{"compound": "zinc-blende AlAs", "method": "HSE06", "calculated minimum direct band gap [eV]": 2.87, "calculated fundamental gap including spin–orbit effects [eV]": 1.99, "expt.": "smallest direct gap = 3.01 eV (300 K), band gap = 2.16 eV (approximate)"}
{"compound": "Cu2SiS3", "space_group": "Fdd2", "method": "r²SCAN", "heat of formation [eV atom⁻¹]": -0.55}
{"compound": "Al₁₁O₁₅N", "space_group": "P1", "method": "HSE06", "phonon thermal conductivity along a at 300 K from the BTE with HSE06 force constants [W/mK]": 28.85, "HSE06-BTE κl ∥ b at 300 K [W/mK]": 28.63, "component of the lattice thermal conductivity tensor along c at 300 K (DFT-HSE06, BTE) [W/mK]": 26.74, "phonon mean free path at which the normalized cumulative κL reaches 0.5 (BTE with HSE06, T = 300 K) [nm]": 136.9, "κL,avg (300 K, isotopically pure, BTE, HSE06) [W/mK]": 28.07, "relative contribution of four-phonon processes to the scattering of heat-carrying modes at 300 K, from the Boltzmann transport equation with HSE06 [%]": 2.2}
{"compound": "Li₈HgAl₂", "space_group": "R3̄m", "method": "r²SCAN", "smallest aluminum–aluminum separation d_min [Å]": 2.64, "smallest lithium–lithium separation d_min [Å]": 2.65, "NN Li–Hg separation [Å]": 2.75}
{"compound": "NaAlS2", "space_group": "P-3m1", "method": "WC", "minimum optical phonon frequency ω_min at the Γ point (imaginary modes negative) [cm-1]": 147.4}
{"compound": "V₅Ru₆Sb", "space_group": "C2/m", "method": "r²SCAN", "heat of formation [eV atom⁻¹]": -0.28}
{"compound": "PtGeTe", "space_group": "P2₁3", "method": "HSE06", "calculated E_gap [eV]": 0.53}
{"compound": "V2Cu", "space_group": "Fmmm", "system": "on the lattice of V2Pd", "method": "HSE06", "minimum optical phonon frequency ω_min at the Γ point (imaginary modes negative) [cm-1]": 110.5}
{"compound": "C4H6N2O4", "space_group": "P-1", "system": "at 2 GPa", "method": "r²SCAN+D3(BJ)-ATM", "remark": "doubtful", "harmonic average of the effective mass of holes over crystal directions [m_e]": 3.094}
{"compound": "Pb₀.₂₅₇Ba₀.₇₄₃Te", "space_group": "Fm3̄m", "system": "random mixed crystal", "method": "r²SCAN+rVV10", "V/N [Å³/atom]": 40.9}
{"compound": "CuAuGa₂O₄", "space_group": "P6̄m2", "system": "Oᵢ center, in the growth environment that most promotes this defect", "method": "r²SCAN with HSE06 band edges", "remark": "further charges may be stable", "E_f(q = 0, EF = E_VBM) [eV]": 1.36, "E_f(q = -1, EF = E_VBM) [eV]": 2.87}
{"compound": "Pu₃BrCl₇", "space_group": "P3m1", "method": "r²SCAN+rVV10", "mean Bader charge on plutonium atoms [e]": 1.88, "mean Bader charge on bromine atoms [e]": -0.67, "mean Bader charge on chlorine atoms [e]": -0.71}
{"compound": "CuAu-I-type PtMn", "method": "r²SCAN", "unit-cell edge length a [Å]": 2.840, "unit-cell parameter c [Å]": 3.661, "crystal density [g/cm³]": 14.06, "average nearest-neighbor distance [Å]": 2.718, "minimum distance from Pt to its nearest neighbors [Å]": 2.718, "maximum first-shell bond length around platinum [Å]": 2.840, "expt.": "a = 2.726, c = 3.712 Å (diffraction)"}
{"compound": "La2BiInO7", "space_group": "Imma", "method": "r²SCAN", "crystal density [g/cm³]": 7.28, "energy relative to the most stable decomposition products [meV/atom]": -24, "cohesive energy per atom [eV atom⁻¹]": 5.43}
{"compound": "Hf₂Co₂Al", "space_group": "Immm", "method": "r²SCAN", "C44 [GPa]": 29.8, "C55 [GPa]": 61.4, "C66 [GPa]": 77.9}
{"compound": "TaCoB2", "space_group": "Pnma", "system": "(101) surface, ending in 2 Co over 2 B", "method": "r²SCAN", "γ_surf [J m⁻²]": 3.44}